Computed values

1. LuBeGe in P6̄m2: r²SCAN+rVV10 density 8.53 g/cc, decomposition energy (negative if stable) -76 meV atom⁻¹, E_coh 4.89 eV atom⁻¹, density of states at the Fermi level 0.32 per eV per atom
2. BaAg₂SnS₄ in I222: HSE06 formation energy from the elements -0.89 eV atom⁻¹
3. GaCrMoTe4 in P4/nmm: r²SCAN+rVV10 (remark: the magnetic order is undecided) maximum local magnetic moment 3.44 μ_B, magnetization 0.00 T, magnitude of the spin polarisation of the Fermi-level density of states 0.00 %, magnetic energy difference ΔE = E_other − E_FM (lowest-energy other order) -1 meV per magnetic atom
4. Ta₂Cr₂CoNi in Amm2: r²SCAN nearest-neighbour spacing d(Cr–Cr) 2.32 Å, nearest-neighbour spacing d(Co–Co) 2.33 Å, nearest-neighbour Cr–Co distance 2.36 Å, nearest-neighbour Cr–Ni distance 2.41 Å, nearest-neighbour Ta–Co distance 2.76 Å, nearest-neighbour Ta–Ni distance 2.78 Å
5. Sc₃Ru₃SiSb₂ in P6̄2m: r²SCAN Fermi-level density of states 0.28 per eV per atom
6. Sr2PtZn4Ge3 in P-4m2: r²SCAN Fermi-level DOS including spin-orbit effects 0.36 per eV per atom
7. Co₅Si₃ in P6₃/mcm: r²SCAN formation energy from the elements -0.31 eV atom⁻¹
8. SrBi₂Cu₂O₄Se₂ in I4/mmm: r²SCAN+rVV10 calculated energy gap including spin-orbit interaction 0.00 eV
9. non-crystalline Te-Ge (21 at.% Ge, balance Te): r²SCAN+rVV10 (remark: a learned potential made the glass; this method failed its lab check; its conductivities tend to be low) vibrational thermal conductivity at 100 K in the Allen–Feldman model 0.122 W/m-K, vibrational thermal conductivity at 150 K in the Allen–Feldman model 0.126 W/m-K, vibrational thermal conductivity at 200 K in the Allen–Feldman model 0.128 W/m-K, vibrational thermal conductivity at 250 K in the Allen–Feldman model 0.128 W/m-K, vibrational thermal conductivity at 400 K in the Allen–Feldman model 0.129 W/m-K, vibrational thermal conductivity at 500 K in the Allen–Feldman model 0.129 W/m-K
10. SrCaSe₄ in P4/nbm, keeping the SrCaTe₄ lattice: PBEsol R(589 nm) 23.59 %, RI at 589 nm 2.829, extinction coefficient at 589 nm 0.386, RI at 193 nm 1.209, extinction coefficient at 193 nm 1.710
11. Ru₂WO₆ in P321: r²SCAN density 8.46 g/cc, E_coh 5.77 eV atom⁻¹, density of states at the Fermi level 0.068 per eV per atom
12. ScP₅ in P2₁/m: r²SCAN K_0 73 GPa
13. SrV₃O₉ in C222₁: r²SCAN+U elastic shear modulus 11 GPa, E-modulus 30 GPa
14. YAu2Ga in P63/mmc, (0001) surface, ending in Ga over Au and, on the other side, ending in Au over Y: r²SCAN surface energy averaged over both terminations 1.19 J m⁻², average isotropic surface stress (positive = tensile) 1.8 N/m
15. PtSnSe₄ in C2/m, mobile electrons: r²SCAN with spin–orbit coupling (remark: The undoped crystal's own electrons and holes change the coefficient by 10 μV/K or more up to 10¹⁸ per cm³ at 600 K and up to 10¹⁹ at 900 K, and the second set's often at heavier doping and lower temperature too. Those values hang on the gap, and on giving electrons and holes the same relaxation time. r2SCAN usually makes a gap too narrow. HSE06 gives these bands a gap of 0.99 eV) maximum power factor divided by relaxation time at 300 K 28 ×10¹⁰ W/(m K² s), maximum power factor divided by relaxation time at 600 K 63 ×10¹⁰ W/(m K² s), maximum power factor divided by relaxation time at 900 K 79 ×10¹⁰ W/(m K² s)
16. Rh₂GaB₂ in I4/mmm: r²SCAN L* (CIELAB colour) 64, CIELAB a* 4, yellowness (b*) -11, metric chroma C*_ab 11
17. YAg in Pm3̄m: r²SCAN0 formation energy from the elements -0.30 eV atom⁻¹ [observed: formation enthalpy -53.6 kJ/mol, or -0.278 eV/atom]
18. TiMnPt₂Ga₂ in P3̄m1: r²SCAN Fermi-level DOS including spin-orbit effects 0.40 per eV per atom
19. ThSi2-type yttrium disilicide: r²SCAN K_0 92 GPa
20. NaI(100) [Fm3̄m]/Ca₄Bi₂O(001) [I4/mmm] interface: r²SCAN+rVV10 with HSE06 band edges barrier height for holes going from NaI to Ca₄Bi₂O -2.92 eV, barrier height for electrons going from Ca₄Bi₂O to NaI 0.628 eV
21. BaSr₂Zn₉ in R3̄m: r²SCAN K_0 48 GPa
22. Na₄PuO₄ in C2/m: r²SCAN formation energy relative to the convex hull 7 meV atom⁻¹, E_coh 4.28 eV atom⁻¹, density 4.87 g/cc, energy of formation including the spin-orbit interaction -2.191 eV atom⁻¹
23. KCeTe2 in R-3m: r²SCAN+rVV10 volume per atom 37.7 Å³/atom
24. ScAg₃Hg₂ in C2/m, (001) slab: r²SCAN work function 3.91 eV
25. VMoF₆ in R3̄: PBEsol+SOC maximum local spin moment 2.407 μ_B, magnitude of the largest atomic orbital magnetic moment 0.091 μ_B
26. Ta₃Mo₂Rh in P4/mmm: r²SCAN elastic shear modulus 76.0 GPa, E-modulus 207 GPa, Poisson's ratio 0.36, density 14.1 g/cc, incompressibility K 244 GPa, elastic anisotropy index Aᵁ 0.72
27. CsAgPuSeS₂ in P2₁/m: r²SCAN+rVV10 Bader partial charge averaged over Cs sites 0.81 e, Bader partial charge averaged over Ag sites 0.25 e, Bader partial charge averaged over Pu sites 1.91 e, Bader partial charge averaged over Se sites -0.79 e, Bader partial charge averaged over S sites -1.09 e
28. Ta₃Al₂ in P4₁32: r²SCAN elastic shear modulus 108 GPa, E-modulus 271 GPa, Poisson's ratio 0.25, density 11.8 g/cc, incompressibility K 183 GPa, elastic anisotropy index Aᵁ 0.04
29. Ba₂TcF₈ in C2/m: r²SCAN m(Tc) 1.70 μ_B
30. Sb2TeS2 in R3m: HSE06 with spin–orbit coupling thermoelectric power of the undoped crystal at 600 K with density-of-states scattering -454 μV/K, thermoelectric power of the undoped crystal at 900 K with density-of-states scattering -334 μV/K
31. Mg4NiGa in C2/c: r²SCAN L* (CIELAB colour) 87, CIELAB a* 1, yellowness (b*) -1, metric chroma C*_ab 1
32. Ba₃Zn₂(BO₃)₃F in Pnma: r²SCAN (remark: has imaginary modes; without LO-TO splitting) highest optical phonon frequency at Γ 1372 cm⁻¹